crystal  space group  system  functional  result  experiment
ScNi2RhB  P4/mmm  -  r²SCAN  stiffness matrix element C11 306 GPa; stiffness matrix element C12 126 GPa; stiffness matrix element C13 110 GPa; stiffness matrix element C33 377 GPa; stiffness matrix element C66 19.5 GPa  -
intermetallic ScTa4Ru5  P4/mmm, no. 123  -  r²SCAN  plasma energy ħω_p 4.19 eV; Fermi velocity vF (rms) 3.79 ×10⁵ m/s; product of resistivity and mean free path 12.0 ×10⁻¹⁶ Ω m²; ħω_p,min 2.64 eV; ħω_p (max) 4.78 eV; ρ × λ (best axis) 9.27 ×10⁻¹⁶ Ω m²  -
intermetallic Pt2CuAl3  P-4m2, no. 115  cadmium dopant on an aluminum site (next to 4 Pt), on 1 of 12 sublattice sites  GGA-PBEsol  substitution energy 1.33 eV  -
holmium aluminum silicide (Ho2Al3Si2)  C2/m, no. 12  -  r²SCAN  Si-site Vzz 2.00 ×10²¹ V/m²; electric field gradient asymmetry η at the silicon nucleus 0.60  -
KVO3 (potassium metavanadate)  C2/c, no. 15  -  HSE06  computed minimum direct band gap 4.85 eV  KVO3 (Pbcm): band gap 3.1 eV (powder, 295 K, diffuse reflectance)
intermetallic Ni3Pt  Cmmm, no. 65  -  r2SCAN with spin–orbit coupling  magnetic anisotropy constant K 2.88 MJ/m³; magneto-crystalline anisotropy energy E_MCA 0.29 meV per magnetic atom; magnetocrystalline anisotropy field μ₀H_A 11 T; magnetic hardness parameter 2.79; upper limit of the energy product 93 kJ/m³; net spin magnetization 0.68 T  Ni0.75Pt0.25 (alloy): saturation moment per atom 0.44 μB
Ag2MgGeTe4  I-4, no. 82  -  r²SCAN  bulk modulus K 42 GPa  -
cadmium gold fluoride (CdAu2F8)  P4/mcc, no. 124  -  r²SCAN  stiffness matrix element C11 43.4 GPa; stiffness matrix element C12 5.8 GPa; stiffness matrix element C13 21.3 GPa; stiffness matrix element C33 73.7 GPa; stiffness matrix element C44 23.2 GPa; stiffness matrix element C66 16.4 GPa  -